Crystal, Space group, System, Theory, Remark, Result, experimental value
cubic strontium selenide (100)/tetragonal InGaAs2(100) [zincblende (110)] junction, -, -, r²SCAN+rVV10, -, work of separation 0.39 J/m²; shortest distance across 2.80 Å; interface dipole -1.11 eV, -
Nb6TaHf, "Amm2, orthorhombic", -, r2SCAN, -, field gradient Vzz (Hf) -3.80 ×10²¹ V/m²; field gradient's asymmetry (Hf) 0.03; quadrupole coupling size (Hf) 310 MHz; highest NQR line (Hf) 66.4 MHz, -
GaAu4MgSc2, "R-3m, rhombohedral", -, r2SCAN, -, plasma frequency 4.60 eV; rms Fermi velocity 6.04 ×10⁵ m/s; resistivity times mean free path 15.5 ×10⁻¹⁶ Ω m²; lowest plasma frequency 4.45 eV; highest plasma frequency 4.67 eV; resistivity times mean free path along best axis 15.1 ×10⁻¹⁶ Ω m², -
ZnPb2STe2, "I4/mmm, tetragonal", -, r2SCAN, -, calculated smallest direct gap 1.212 eV, -
CeRu2P2, I4/mmm, "(001) surface, ending in half a plane of Ce over P", r2SCAN, -, outer atoms move out from slab middle (Ce) -0.21 Å, -
C7H10N2O6, "P21, monoclinic", -, r²SCAN+rVV10, -, electron density of states mass 8.9 m_e; effective density of conduction states at 300 K 6.6e+20 per cm³; distance to the next conduction band 0.00 eV; hole mass 11 m_e; hole density of states mass 9.1 m_e; effective density of valence states at 300 K 6.9e+20 per cm³, -
Zn2CuAu, "Pmmn, orthorhombic", "(100) slab, 8.8 Å thin film", r2SCAN, -, surface energy 1.01 J/m2, -
4H-SnS2, -, "P_S, 2a position with (x, y, z) = (0, 0, 0.12)", r²SCAN+rVV10 with HSE06 band edges, further charges may be stable, transition level above valence band (+3/0) 1.19 eV; transition level below conduction band (+3/0) 0.96 eV; transition level above valence band (0/-1) 1.20 eV; transition level below conduction band (0/-1) 0.95 eV, -
FeBr2, "P-3m1, trigonal", -, r2SCAN, -, lattice constant a 3.763 Å; lattice constant c 6.477 Å, a = 3.772 Å (CdI2 type)
Al2GaIn2N5, "R3m, rhombohedral", under uniaxial strain of +1% in the [1-100] direction, PBEsol, -, lowest optical phonon at the zone centre (negative if imaginary) 60.43 cm⁻¹, -
CdKSb, "P4/nmm, tetragonal", C_Sb, r²SCAN+rVV10 with HSE06 band edges, -, transition level above valence band (0/-1) 0.31 eV; transition level below conduction band (0/-1) 0.06 eV, -
ReBa2RbO6, "P21/c, monoclinic", -, r2SCAN, -, electron mass (at 8° from the normal to the bc plane) 1.1 m_e; electron mass (along b) 1.3 m_e; electron mass (at 8° from c) 2.4 m_e, -
Ni6Ge2Si, "P-62m, hexagonal", -, r2SCAN, -, unscreened plasma energy of free electrons 3.58 eV; least unscreened plasma energy over polarisations 3.30 eV; lowest plasmon 19.31 eV; sunlight absorbed by an opaque piece 44 %; daylight through a 10 nm film 21 %; width of hyperbolic range 0.00 eV, -
Cr2N, "P-31m, trigonal", -, HSEsol, -, volume 10.5 Å³/atom, volume = 9.97 Å³/atom (diffraction)
SiTe, "Cmc21, orthorhombic", -, HSE06+D3, -, calculated band gap 1.11 eV, "SiTe (amorphous): optical gap = 1.24 eV (mobility edge to mobility edge transition, pump-probe reflectivity)"
C26H18N6O12, "P-1, triclinic", -, r²SCAN+rVV10, -, electron density of states mass 8.5 m_e; effective density of conduction states at 300 K 6.3e+20 per cm³; distance to the next conduction band 0.02 eV; hole density of states mass 27 m_e; effective density of valence states at 300 K 3.5e+21 per cm³; distance to the next valence band 0.00 eV, -
PtRhNiV, "I-4m2, tetragonal", -, r2SCAN, -, quadrupole coupling size (Ni) 9.50 MHz; highest NQR line (Ni) 4.78 MHz; field gradient Vzz (Rh) 3.12 ×10²¹ V/m², -
AgSrP, "P63/mmc, hexagonal", "Sr_i, at the chemical potential limit most favorable to the defect", r²SCAN with HSE06 band edges, further charges may be stable, formation energy with Fermi level at valence band top (charge +2) 3.69 eV; formation energy with Fermi level at valence band top (charge +1) 4.26 eV, -
In2Pd8Zr, "C2/m, monoclinic", -, r2SCAN, -, calculated band gap 0.00 eV, -
TiCu2Sb, "P4/mmm, tetragonal", Mössbauer hyperfine parameters of 121Sb, r2SCAN, -, isomer shift against InSb (Sb) 1.67 mm/s; quadrupole coupling (Sb) -9.75 mm/s; field gradient Vzz (Sb) 22.2 ×10²¹ V/m²; field gradient's asymmetry (Sb) 0.00, -
CdCl2, -, 2D sheet, HSE06@PBE, -, ionization potential 8.95 eV, -
MoZrSeTe3, "P3m1, trigonal", "Mo_Zr^{×}, 24-site supercell, all Δμ = 0 relative to the elemental phases", r2SCAN, doubtful: it includes the strain energy of another functional's geometry, formation energy 2.50 eV, -
TbNi10Si2, P4/nmm, -, r2SCAN, -, width of hyperbolic range 0.00 eV; mean interband ε2 from 800 to 2500 nm 49, -
ZnCd5Se3Te3, Pm, -, HSE12s, -, calculated band gap 1.10 eV, -
Ir9RhV2, "P4/mmm, tetragonal", -, r2SCAN, -, unscreened plasma energy of free electrons 5.17 eV; least unscreened plasma energy over polarisations 4.08 eV; plasmonic quality −ε1/ε2 at 633 nm 0.29; sunlight absorbed by an opaque piece 26 %; daylight through a 10 nm film 8 %; width of hyperbolic range 0.00 eV, -
VZrS2Se2, "P-3m1, trigonal", +2% isotropic strain within the (0001) plane, rev-vdW-DF2, -, calculated band gap 0.00 eV, -
Al3CrO6, R3, -, HSE06, -, calculated least direct gap 5.66 eV, -
Ti5Te6, R-3, "double counting: fixed, bands: r2scan, kelvin: 600", "r²SCAN+DMFT at 600 K with a fixed double counting, paramagnetic", -, paramagnet's gap by DMFT 0.0 eV; paramagnet's largest lasting local moment along one axis by DMFT 0.84 μB; largest instantaneous local moment along one axis by DMFT 1.75 μB, -
Bi2LuO4Br, "P4/mmm, tetragonal", -, r2SCAN, -, volume 17.1 Å³/atom, volume = 16.82 Å³/atom (diffraction)
ZrTiZnAl, P4mm, -, r2SCAN, -, "electrons per atom (filled shells, Zr 4d) 3.4; band centre from the Fermi level (filled shells, Zr 4d) -1.74 eV; electrons per atom (filled shells, Ti 3d) 3.0; band centre from the Fermi level (filled shells, Ti 3d) -1.57 eV; electrons per atom (filled shells, Zn 3d) 9.9; band centre from the Fermi level (filled shells, Zn 3d) -7.26 eV", -
ZnFeGe, "Pmmm, orthorhombic", -, r2SCAN, -, interband ε2 (3 eV) 16; interband ε2 (5 eV) 12, -
"junction between β-Al1.5In0.25Ga0.25O3 and β-Al0.5In0.25Ga1.25O3, strained to β-Al1.25In0.25Ga0.5O3 (−201)", -, -, a dielectric-dependent hybrid+SOC, this method failed a lab check: barrier for holes, hole barrier from the first layer into the second -0.340 eV, -